Computed values

formula  space group  system  method  remark  result  measured
PbZnInCl5  C2/c  -  r2SCAN+rVV10  -  field gradient Vzz (Pb) -16.1 ×10²¹ V/m²; field gradient's asymmetry (Pb) 0.23; field gradient Vzz (Zn) -1.33 ×10²¹ V/m²; field gradient's asymmetry (Zn) 0.60; quadrupole coupling size (Zn) 3.91 MHz; highest NQR line (Zn) 1.11 MHz  -
NiAsP  P2₁/c  -  r²SCAN  -  mean Bader basin volume (Ni) 11.0 Å³; mean Bader basin volume (As) 17.6 Å³; mean Bader basin volume (P) 16.3 Å³  -
LaRu2SnP  P4/nmm  -  r²SCAN  -  electrons per atom (filled shells, La 5d) 2.1; band centre from the Fermi level (filled shells, La 5d) -2.73 eV; electrons per atom (filled shells, La 4f) 0.2; band centre from the Fermi level (filled shells, La 4f) -1.72 eV; electrons per atom (filled shells, Ru 4d) 7.5; band centre from the Fermi level (filled shells, Ru 4d) -2.35 eV  -
ZrMn₂Si₂  I4/mmm  -  r²SCAN  -  mean interband ε2 from 800 to 2500 nm 28  -
B19 MoIr  -  -  GGA-PBEsol  -  density of states within about 0.2 eV of the Fermi level 0.666 states/eV per atom; mean Fermi velocity 5.512 10⁵ m/s  -
wurtzite GaSb  -  tin-for-gallium substitution  DD-RSH-CAM  -  transition level above valence band (+1/0) 0.76 eV; transition level below conduction band (+1/0) 0.00 eV  -
Fe₃O₄  R-3m  -  r²SCAN  -  volume 10.4 Å³ per atom  Fe3O4 (Fd-3m): volume 10.57 Å³/atom (293 K, diffraction)
MnFe₄SiB₂  I4/mcm  -  r²SCAN  -  magnetisation 1.63 T; spin polarisation at Fermi level -18 %  MnFe4SiB2 (alloy, tetragonal Cr5B3 type, I4/mcm): saturation moment per atom 1.065 μB (5 K, SQUID magnetometry)
NiPt4CuGa2  P4/mmm  -  r²SCAN  -  states at the Fermi level per eV per atom of its element (Ni 3d) 1.35; states at the Fermi level per eV per atom of its element (Pt 5d) 0.31; states at the Fermi level per eV per atom of its element (Cu 3d) 0.10; states at the Fermi level per eV per atom of its element (Ga 4s) 0.044; states at the Fermi level per eV per atom of its element (Ga 4p) 0.23  -
TaPt₈  I4/mmm  +1.6% uniaxial strain along [100]  r2SCAN+D3(BJ)-ATM  -  density of states within about 0.2 eV of the Fermi level 0.815 states/eV per atom; energy relative to the unstrained cell 2.525 meV/atom; uniaxial stress, positive in tension 3.200 GPa  -
C14 Laves phase YbCd₂  -  -  r²SCAN  -  absorption of a small sphere in water (400 to 700 nm) 25 μm²/μm³; absorption of a small sphere in water (700 to 1350 nm) 3.6 μm²/μm³  -
Cd₃GeCl₈  R-3m  -  r2SCAN+rVV10  -  calculated layer band gap 3.60 eV; calculated layer least direct gap 4.07 eV  -
Ga₄AlN₅  Cmc2₁  -  r2SCAN+rVV10  -  shear modulus 117 GPa; Young's modulus 294 GPa  -
RbI₃  Pnma  at 300 K  r2SCAN+rVV10  -  frequency below which heat is carried in 100 nm grains (50%) 21 cm-1; frequency below which heat is carried in 100 nm grains (90%) 54 cm-1  -
W₂MoNiB₃  Cmcm  -  r²SCAN  -  absorption of a small sphere in water (400 to 700 nm) 12 μm²/μm³; absorption of a small sphere in water (700 to 1350 nm) 4.2 μm²/μm³  -
Ca2IClF2  P4mm  -  r2SCAN+rVV10 shifted to the HSE06 gap  -  refractive index at 589 nm (across c) 1.89; refractive index at 589 nm (along c) 1.83  -
Cs₂Rb₃IrO₆  C2/m  -  r²SCAN  -  mean Bader basin volume (Cs) 32.1 Å³; mean Bader basin volume (Rb) 26.4 Å³; mean Bader basin volume (Ir) 10.6 Å³; mean Bader basin volume (O) 15.4 Å³  -
Li2PtAl  F-43m  partner: Al(111), face: (1 1 0)  r2SCAN+rVV10  -  work of adhesion to Al(111) by r2SCAN+rVV10 2.32 J/m²; wetting ratio with Al(111) by r2SCAN+rVV10 1.06; energy of the interface with Al(111) by r2SCAN+rVV10 0.04 J/m²  -
MnCo2Zn  P4/mmm  -  r²SCAN  -  resistivity times mean free path along worst axis 46.5 ×10⁻¹⁶ Ω m²  -
triclinic CuWO4  P-1  -  LDA, Reuss's bound, as under hydrostatic pressure  -  bulk modulus 100 GPa  bulk modulus 139 GPa
BaCaNi  C2/m  -  r2SCAN+rVV10  -  states at the Fermi level per eV per atom of its element (Ba 5d) 0.83; states at the Fermi level per eV per atom of its element (Ca 3d) 0.40; states at the Fermi level per eV per atom of its element (Ni 3d) 0.59  -
MoNiSi2  P4/nmm  -  GGA-PBEsol  -  density of states within about 0.2 eV of the Fermi level 0.235 states/eV per atom; shear modulus (Hill average) 117.4 GPa; Young's modulus (Hill average) 296.8 GPa; elastic constant C11 333.0 GPa; elastic constant C12 176.3 GPa; elastic constant C13 137.3 GPa  -
Bi₄GeSe₇  P-3m1  -  r2SCAN+rVV10  -  electron density of states mass 0.23 m_e; effective density of conduction states at 300 K 2.7e+18 per cm³; distance to the next conduction band 0.04 eV; hole mass 0.36 m_e; hole density of states mass 0.35 m_e; effective density of valence states at 300 K 5.2e+18 per cm³  -
B5N3PAs  Imm2  -  r²SCAN  -  volume 8.3 Å³ per atom  -
LiCdInO₃  P2₁/m  -  r²SCAN  -  electron mass (normal to the bc plane) 0.29 m_e; electron mass (along b) 0.30 m_e; electron mass (along c) 0.30 m_e  -
BeCd₂Zn₂Te₅  R3m  -  r²SCAN  without LO-TO splitting  top optical phonon 467 cm⁻¹  -
LiPrGe₂  Pnma  -  r²SCAN  -  states at the Fermi level 0.27 per eV per atom  -
Sr₂Ni₂Rh  Immm  -  r²SCAN  -  bulk modulus 63 GPa  -
TaV₅Pd₄  Cmmm  -  r²SCAN  -  mean distance from V to its 14 nearest neighbours 2.814 Å  -
SrZnSb2  P4/nmm  -  r2SCAN+rVV10  -  absorption of a small sphere in water (400 to 700 nm) 8.5 μm²/μm³; absorption of a small sphere in water (700 to 1350 nm) 11 μm²/μm³  -
largely disordered CaZr on amorphous Al2O3  -  -  r2SCAN with HSE06 band edges  a learned potential made the glass; doubtful  hole barrier 5.342 eV  -
Lu₃Sc₃P₂As₃Sb  Cm  -  HSE  -  density of states within about 0.4 eV of the Fermi level 0.087 states/eV per atom  -